{"formula": "Zr3NiO", "sg": "Cmcm", "xc": "r²SCAN", "volume [Å³ per atom]": 16}
{"formula": "Sr2MnWO6", "sg": "P21/c", "xc": "r²SCAN", "volume [Å³ per atom]": 13, "measured": "volume 12.92 Å³/atom (diffraction)"}
{"formula": "KReCl6", "sg": "P4_2/m", "xc": "GGA-PBE", "volume [Å³ per atom]": 30}
{"formula": "Hf3WAl2C2", "sg": "P3m1", "xc": "GGA-PBEsol", "volume [Å³ per atom]": 15}
{"formula": "PbGeO3", "sg": "Pm-3m", "xc": "r²SCAN", "volume [Å³ per atom]": 11, "measured": "PbGeO3 (R-3): volume 17.08 Å³/atom (293 K, diffraction)"}
{"formula": "Co4BP", "sg": "P-6", "xc": "r²SCAN", "volume [Å³ per atom]": 10}
{"formula": "NbSe2", "sg": "P6_3/mmc", "xc": "r2SCAN+rVV10", "volume [Å³ per atom]": 22, "measured": "volume 21.44 Å³/atom (diffraction)"}
{"formula": "Eu5Au11In4", "sg": "I4", "xc": "GGA-PBE", "volume [Å³ per atom]": 23}
{"formula": "wurtzite InSb", "case": "B4-type starting model", "xc": "r2SCAN+rVV10", "volume [Å³ per atom]": 35, "measured": "InSb (F-43m): volume 33.85 Å³/atom (diffraction)"}
{"formula": "TiAgGa2", "sg": "P-6m2", "xc": "LDA", "volume [Å³ per atom]": 16}
{"formula": "Hg2SeTe", "sg": "R3m", "xc": "Stillinger-Weber (force field)", "volume [Å³ per atom]": 31}
{"formula": "KAgTe", "sg": "P4/nmm", "xc": "HSEsol", "volume [Å³ per atom]": 30}
{"formula": "cubic CdTe", "sg": "F-43m", "xc": "GGA-PBE", "volume [Å³ per atom]": 36, "measured": "volume 34.01 Å³/atom (diffraction)"}
{"formula": "SrGaN", "sg": "P4/nmm", "xc": "r²SCAN", "volume [Å³ per atom]": 19}
{"formula": "zinc-blende ZnSe", "sg": "F-43m", "case": "P = 2 GPa", "xc": "GGA-PBEsol", "volume [Å³ per atom]": 22, "measured": "ZnSe (F-43m) at ambient pressure: volume 22.76 Å³/atom (diffraction)"}
{"formula": "GdFeO3", "sg": "Pnma", "xc": "GGA-PBE", "volume [Å³ per atom]": 12, "measured": "volume 11.50 Å³/atom (diffraction)"}
{"formula": "CaYCuS3", "sg": "Cmcm", "xc": "HSE", "volume [Å³ per atom]": 21}
{"formula": "TaN", "sg": "P-62m", "xc": "GGA-PBEsol", "volume [Å³ per atom]": 11, "measured": "volume 11.34 Å³/atom (diffraction)"}
{"formula": "Ba8Bi2P3I", "sg": "C2", "xc": "r2SCANh", "volume [Å³ per atom]": 39}
{"formula": "Na2AgSbS3", "sg": "Cm", "xc": "r²SCAN", "volume [Å³ per atom]": 24}
{"formula": "cotunnite-type SnCl2", "sg": "Pnma", "xc": "r2SCAN+rVV10", "volume [Å³ per atom]": 27, "measured": "volume 26.49 Å³/atom (diffraction)"}
{"formula": "SrRu2P2", "sg": "I4/mmm", "xc": "LDA", "volume [Å³ per atom]": 17}
{"formula": "K3BiV2O8", "sg": "P-3m1", "xc": "r²SCAN", "volume [Å³ per atom]": 17}
{"formula": "Nb3Cu2Ga4", "sg": "R-3m", "case": "treated as non-magnetic", "xc": "r²SCAN", "volume [Å³ per atom]": 15}
{"formula": "K2PtH4", "sg": "I4/mmm", "case": "no spin", "xc": "r2SCAN+rVV10", "volume [Å³ per atom]": 18}
{"formula": "SrSi", "sg": "Cmcm", "xc": "MACE-MPA-0 (machine-learned potential)", "volume [Å³ per atom]": 27, "measured": "volume 27.64 Å³/atom (diffraction)"}
{"formula": "LaAgSb2", "sg": "P4/nmm", "case": "P = 8 GPa", "xc": "GGA-PBEsol", "volume [Å³ per atom]": 23}
{"formula": "half-Heusler TiCoSb", "case": "ε_biax = +1.2% in the (001) plane", "xc": "GGA-PBEsol", "volume [Å³ per atom]": 17}
{"formula": "AlB3N4", "sg": "P-4m2", "case": "ε_biax = -0.75% in the (100) plane", "xc": "GFN1-xTB (tight binding)", "volume [Å³ per atom]": 7}
{"formula": "Pt2Al3", "sg": "P-3m1", "case": "ε_biax = +1.5% in the (0001) plane", "xc": "vdW-DF-C09", "volume [Å³ per atom]": 17}
{"formula": "SiSn", "sg": "P6_3mc", "case": "ε_biax = +1.5% in the (0001) plane", "xc": "LDA", "volume [Å³ per atom]": 27}
{"formula": "CaCuOS", "sg": "Pmmm", "xc": "GGA-PBE", "volume [Å³ per atom]": 17}